First-principles data

We ran r2SCAN on LaY5P6 (space group No. 12) and found that its distance to the convex hull is 16 meV per atom, its cohesive energy of the solid is 5.59 eV atom⁻¹, its DOS(EF) is 0.07 per eV per atom, its bare electronic specific heat coefficient γ is 1.9 mJ/(mol K²) and its mass density is 4.48 g/cm3.
We ran r2SCAN on Ti3NiAl2O (space group No. 227) and found that its distance to the convex hull is 0.0 meV per atom, its cohesive energy of the solid is 5.36 eV atom⁻¹, its DOS(EF) is 0.52 per eV per atom, its bare electronic specific heat coefficient γ is 8.54 mJ/(mol K²) and its mass density is 4.99 g/cm3.
We ran r2SCAN+rVV10 on NbBi2 (space group No. 140) and found that its distance to the convex hull is 88 meV per atom, its cohesive energy of the solid is 3.91 eV atom⁻¹, its DOS(EF) is 0.68 per eV per atom, its bare electronic specific heat coefficient γ is 4.83 mJ/(mol K²), its mass density is 11.61 g/cm3 and its ΔHf (incl. SOC) is 0.094 eV atom⁻¹.
When YAsO3 (space group No. 160) is calculated with r2SCAN, the heat capacity Cv at 50 K is 21.5 J/(mol K), the heat capacity Cv at 100 K is 47.0 J/(mol K), the heat capacity Cv at 200 K is 80.0 J/(mol K), the heat capacity Cv at 298 K is 97.5 J/(mol K), the heat capacity Cv at 600 K is 116.0 J/(mol K) and the heat capacity Cv at 1000 K is 121.5 J/(mol K).
We ran r2SCAN on YCo2Sn2 (space group P21/m) and found that its distance to the convex hull is 179 meV per atom, its cohesive energy of the solid is 4.22 eV atom⁻¹, its DOS(EF) is 0.62 per eV per atom, its bare electronic specific heat coefficient γ is 7.35 mJ/(mol K²), its mass density is 7.62 g/cm3 and its ΔHf (incl. SOC) is -0.204 eV atom⁻¹.
We ran PBEsol+DMFT on rutile VO2 (space group P42/mnm) and found that its electronic specific heat coefficient is 21.522 mJ/(mol K²).
When Cs2Li2SrF7 (space group No. 12) is calculated with r2SCAN, the distance to the convex hull is 67 meV per atom, the cohesive energy of the solid is 4.08 eV atom⁻¹, the DOS(EF) is 0.54 per eV per atom, the bare electronic specific heat coefficient γ is 15.2 mJ/(mol K²) and the mass density is 4.52 g/cm3.
Measurements on Bi2(SeO3)2(SeO4) (C2/c) find a volume of 14.59 Å³/atom (173 K, diffraction). When Bi2(SeO3)2(SeO4) (space group C2/c) is calculated with r2SCAN, the volume V at T = 300 K is 15.24 Å3/atom, the crystal density (300 K) is 5.92 g/cm3, the static bulk modulus B0 is 33 GPa, the bulk modulus K at T = 0 K is 32 GPa, the bulk modulus K at T = 300 K is 30 GPa and the Cp at 300 K is 291 J/(mol K).
When MgPt5Sb (space group P4/mmm) is calculated with r2SCAN, the distance to the convex hull is 0.0 meV per atom, the cohesive energy of the solid is 5.20 eV atom⁻¹, the DOS(EF) is 0.43 per eV per atom, the bare electronic specific heat coefficient γ is 7.14 mJ/(mol K²), the mass density is 15.7 g/cm3 and the ΔHf (incl. SOC) is -0.493 eV atom⁻¹.
When YNi2Zn3 (space group No. 191) is calculated with r2SCAN, the distance to the convex hull is 0.0 meV per atom, the cohesive energy of the solid is 3.38 eV atom⁻¹, the DOS(EF) is 0.56 per eV per atom, the bare electronic specific heat coefficient γ is 7.92 mJ/(mol K²) and the mass density is 7.41 g/cm3.
We ran PBEsol+DMFT on LaPdSi (space group No. 43) and found that its electronic specific heat coefficient is 3.963 mJ/(mol K²).
When Mn2Cu (space group No. 2) is calculated with r2SCAN, the distance to the convex hull is 55 meV per atom, the cohesive energy of the solid is 3.51 eV atom⁻¹, the DOS(EF) is 0.36 per eV per atom, the bare electronic specific heat coefficient γ is 2.55 mJ/(mol K²) and the mass density is 7.19 g/cm3.